First-principles data

MACE-MPA-0 (machine-learned potential) predicts that cubic NbFe$_{2}$In (Fm$\bar{3}$m, #225) ((110)-plane biaxial strain: +1%) (remark: without LO-TO splitting) has a highest zone-center phonon frequency of 202 cm-1. MEAM (force field) predicts that L12 MnNi$_{3}$ (Pm$\bar{3}$m, #221) (uniaxial strain ∥ [001]: -2%) (remark: without LO-TO splitting) has a highest zone-center phonon frequency of 328 cm-1. rVV10 gives C12H8AgN5O3 (C2) (at 1 GPa) (remark: without LO-TO splitting) a highest zone-center phonon frequency of 3154 cm-1. r²SCAN gives cubic BeNbOsGa (F$\bar{4}$3m, #216) (remark: without LO-TO splitting) a highest zone-center phonon frequency of 351 cm-1. r²SCAN predicts that triclinic Ho$_{2}$(C$_{2}$O$_{4}$)(HPO$_{3}$)$_{2}$·4H$_{2}$O (P$\bar{1}$, #2) (remark: without LO-TO splitting) has a highest zone-center phonon frequency of 3687 cm-1. PET-MAD-S 1.6 (machine-learned potential) gives Ca2Au2Ag3 (C2/m) (remark: without LO-TO splitting) a highest zone-center phonon frequency of 184 cm-1. PBEsol gives tetragonal Sc$_{3}$ZnGa$_{2}$ (P4/mmm, #123) (remark: without LO-TO splitting) a highest zone-center phonon frequency of 232 cm-1. r²SCAN gives trigonal GaAlPSb (P3m1, #156) ([0001]–[11$\bar{2}$0] shear strain: +2.25%) (remark: without LO-TO splitting) a highest zone-center phonon frequency of 423 cm-1. PBEsol+SOC predicts that MgPtCuIn (F-43m) (remark: without LO-TO splitting) has a highest zone-center phonon frequency of 259 cm-1. HISS+SOC gives orthorhombic Rb$_{2}$Cu$_{2}$HfS$_{4}$ (C222, #21) (remark: without LO-TO splitting) a highest zone-center phonon frequency of 400 cm-1. PBEsol predicts that orthorhombic PbBrCl (Cmmm, #65) (remark: without LO-TO splitting) has a highest zone-center phonon frequency of 218 cm-1. r²SCAN predicts that Cr (Pm-3n) (remark: without LO-TO splitting) has a highest zone-center phonon frequency of 342 cm-1. r²SCAN gives trigonal GeS$_{2}$ (P3$_{1}$21, #152) ((0001)-plane biaxial strain: +0.75%) (remark: without LO-TO splitting) a highest zone-center phonon frequency of 407 cm-1. r²SCAN+rVV10 gives orthorhombic Sr$_{2}$CaSe$_{3}$ (Immm, #71) (remark: without LO-TO splitting) a highest zone-center phonon frequency of 193 cm-1. MACE-MPA-0 (machine-learned potential) predicts that tetragonal CsNaTlPO$_{4}$ (I$\bar{4}$, #82) (remark: without LO-TO splitting) has a highest zone-center phonon frequency of 922 cm-1. HSE06+D3(BJ) predicts that Ga4TeSe2S (Pm) (remark: without LO-TO splitting) has a highest zone-center phonon frequency of 342 cm-1. PBEsol gives scheelite-type ScVO$_{4}$ (I4$_{1}$/a, #88) ((001)-plane biaxial strain: +1.5%) (remark: without LO-TO splitting) a highest zone-center phonon frequency of 808 cm-1. Experimentally, unstrained ScVO4 (I41/a) has a highest zone-centre phonon of 826.1 cm⁻¹ (powder, Raman). PBEsol gives AlGaSe5 (I-4) (at 0.5 GPa) (remark: without LO-TO splitting) a highest zone-center phonon frequency of 371 cm-1. r²SCAN predicts that KCsLiVTe4 (I-4) (remark: without LO-TO splitting) has a highest zone-center phonon frequency of 311 cm-1. PBEsol gives Sr2TiPbO6 (C2/m) (remark: without LO-TO splitting) a highest zone-center phonon frequency of 720 cm-1. GFN1-xTB (tight binding) gives rhombohedral In$_{6}$NP$_{4}$As (R3, #146) (+2% (0001) biaxial strain, out-of-plane dimension fixed) (remark: without LO-TO splitting) a highest zone-center phonon frequency of 363 cm-1. PBEsol predicts that tetragonal MoNi$_{2}$Zn (P4/mmm, #123) (remark: without LO-TO splitting) has a highest zone-center phonon frequency of 270 cm-1. PBEsol gives Ga4AsBi3 (P-43m) (remark: without LO-TO splitting) a highest zone-center phonon frequency of 210 cm-1. MACE-MPA-0 (machine-learned potential) predicts that Ni4VSi3 (Cmm2) (remark: without LO-TO splitting) has a highest zone-center phonon frequency of 334 cm-1. r²SCAN gives Ti2Ru3Al (P4/mmm) (+2.4% biaxial strain in the (001) plane) (remark: without LO-TO splitting) a highest zone-center phonon frequency of 373 cm-1. r²SCAN+D3(BJ) gives trigonal TiSnS$_{2}$Se$_{2}$ (P$\bar{3}$m1, #164) (under 6 GPa pressure) (remark: without LO-TO splitting) a highest zone-center phonon frequency of 383 cm-1. r²SCAN+rVV10 gives orthorhombic PbSe (Cmcm, #63) (remark: without LO-TO splitting) a highest zone-center phonon frequency of 144 cm-1. r²SCAN+D3(BJ) gives hexagonal CuCNO (P6$_{3}$mc, #186) (remark: without LO-TO splitting) a highest zone-center phonon frequency of 2418 cm-1. HSE06 predicts that cubic Co$_{3}$PdC (Pm$\bar{3}$m, #221) (remark: without LO-TO splitting) has a highest zone-center phonon frequency of 700 cm-1. AM05 gives NiAs-type BaO (remark: without LO-TO splitting) a highest zone-center phonon frequency of 426 cm-1. Experiment gives BaO (Fm-3m) a highest zone-centre phonon of 146 cm⁻¹ (infrared TO mode). PBEsol predicts that hexagonal Zr$_{2}$S (P6$_{3}$/mmc, #194) (uniaxial strain ∥ [0001]: +1.5%) (remark: without LO-TO splitting) has a highest zone-center phonon frequency of 322 cm-1. PET-OMat-S (machine-learned potential) gives Sc4PtCo2Ga (R-3m) (remark: without LO-TO splitting) a highest zone-center phonon frequency of 254 cm-1.